First-principles data

Formula	Space group	System	Method	Remark	Result	measured
Rb2CuInCl6	Fm-3m	-	HSEsol	-	calculated band gap E_g 1.4 eV	-
LiScAl6	Fm-3m	-	PBE	-	bulk modulus B 76 GPa	-
ThReAl	Imma	-	anisotropic Eliashberg theory in PBEsol	-	T_c (aniso. Eliashberg) 4.6 K	-
BaSr2Al3Si3H3	R3	-	PET-OMAD-S (machine-learned potential)	-	V/N 19 Å^3/atom	-
Rb2LiTaO4	P2/c	-	r2SCAN+rVV10	-	net spin moment 0.0 μB per atom	-
AlB2-type ZrB2	P6/mmm	-	PBEsol	-	phonon-limited in-plane resistivity ρ_ab at room temperature 4.442 uOhm cm; phonon-limited resistivity along the c axis at room temperature 5.588 uOhm cm; e-ph coupling constant 0.113; electronic mean free path at room temperature 51.19 nm	resistivity = 9.2 μΩ cm (hexagonal)
Co2V2O7	C2/m	-	r2SCAN+U	-	max. atomic moment 2.56 μ_B; μ_0M_s 0.00 T; energy gain of the FM state over the most stable alternative spin configuration -46 meV per magnetic atom	-
Zr2BSe	P63/mmc	-	PBEsol	-	phonon-limited electrical resistivity at room temperature in the lowest-resistivity direction 24.36 uOhm cm; resistivity anisotropy ρ_max/ρ_min 3.29; electron-phonon resistivity at 77 K in the Ziman approximation 3.46 uOhm cm; phonon-limited temperature coefficient of resistivity α (300 K) 0.42 % per K; electron mean free time in the Drude model at room temperature 10.2 fs; plasma frequency (PBEsol) 3.88 eV	-
Pa2Mo2O11	Cmm2	-	r²SCAN	-	energy relative to the most stable decomposition products 31 meV/atom	-
α-B	R-3m	-2.4% biaxial strain in the (10-10) plane	PBEsol	-	V/N 7 Å^3/atom	unstrained B (R-3m): volume = 7.32 Å³/atom (diffraction)
β-SrCN2	-	-0.8% biaxial strain in the (0001) plane	PBEsol	doubtful	mean κ_lat (T = 300 K) 10.61 W/(m K); lattice thermal conductivity perpendicular to the c axis at room temperature 10.05 W/(m K); κ_L,c(300 K) 11.71 W/(m K); average κ_L at room temperature (isotopically pure) 10.65 W/(m K)	-
TiFeAs	P4/nmm	double counting: fixed, kelvin: 600	PBEsol+DMFT at 600 K with a fixed double counting	-	share of the density of states projected onto magnetic ions at the poorer gap edge in dynamical mean-field theory (0 if there is no gap or a wide band sets it) 0.0 %	-
Tl2SeO4	C2	-	r2SCAN+rVV10	-	formation enthalpy -0.9 eV atom⁻¹	Tl2SeO4 (Pnma): formation enthalpy = -151 kcal/mol (298 K)
B1 PbTe	-	-	r²SCAN	-	formation enthalpy -0.5 eV atom⁻¹	formation enthalpy = -70.7 kJ/mol, or -0.366 eV/atom (298 K)
Pb(OH)4	P2_1	no spin	r2SCAN+rVV10	-	V/N 9 Å^3/atom	-
Y6C2I7	C2/m	-	r2SCAN+rVV10, from the Fermi surface	-	⟨ħω_p⟩ 1.39 eV	-
AlN/GaN heterostructure at −2.2% strain (NbC gate, 13 ML barrier, In in layer 2 of the channel)	-	-	PBE	planes in order from the GaN	areal carrier density 24.0 10¹²/cm²; mean height of the potential barrier 2.11 eV; smallest buckling of any nitride plane 0.61 angstrom; depth of the confined electron gas 3.77 angstrom; subband splitting ΔE 1.04 eV	-
Sc2InYN4	Cmmm	-	r²SCAN	-	formation enthalpy -1.5 eV atom⁻¹	-
Mg2NbN3	Cmc21	-	HSE06	-	calculated band gap E_g 3.9 eV	-
Cr2VS4	C2/m	-	r²SCAN	-	V/N 17 Å^3/atom	-
LiMnSe2	R3m	-	r²SCAN	-	ρ 3.83 g/cm^3; energy relative to the most stable decomposition products 177 meV/atom; crystal binding energy relative to isolated atoms 3.31 eV atom⁻¹; DOS(E_F) 0.53 per eV per atom	-
Al5N4As	I-4	-	PET-MAD-S 1.6+D3(BJ) (machine-learned potential)	-	G_H 100.7 GPa; Hill-averaged Young's modulus 252.3 GPa; single-crystal elastic constant C11 278.0 GPa; single-crystal elastic constant C12 98.78 GPa; single-crystal elastic constant C13 130.7 GPa; single-crystal elastic constant C33 256.2 GPa	-
CdZnO2	P-4m2	-	PET-OMAD-S (machine-learned potential)	-	V/N 14 Å^3/atom	-
Ni3InAs	P-6m2	-	r²SCAN	-	magnitude of the spin polarization at the Fermi level 9 %	-
Sr2ScTaO6	P21/c	-	HSE06	-	calculated band gap E_g 5.1 eV	-
KCaP	P-6m2	no spin	r²SCAN	-	ρ 1.78 g/cm^3; crystal binding energy relative to isolated atoms 2.80 eV atom⁻¹	-
ferroelectric NaNO2	-	-	PBEsol	-	V/N 13 Å^3/atom	volume = 13.83 Å³/atom (diffraction)
Na2MgMn2O6	R-3	-	r2SCAN+U	-	ρ 3.83 g/cm^3	-
Ba2PbV2O8	R-3m	-	r²SCAN	-	V/N 16 Å^3/atom	-
Sn2STe	P4/mmm	on the lattice of Ge2STe	PBEsol	-	calculated band gap E_g 0.0 eV	-
hcp Re	P6_3/mmc	at 8 GPa	EAM (force field)	-	lowest optical phonon frequency at Γ (imaginary shown as negative) 126.6 cm-1	-
Ga3AlAs4	R3m	-	PBEsol	-	a 4.008 angstrom; lattice parameter c 39.25 angstrom; ρ 4.889 g/cm^3; mean nearest-neighbour distance 2.452 angstrom	-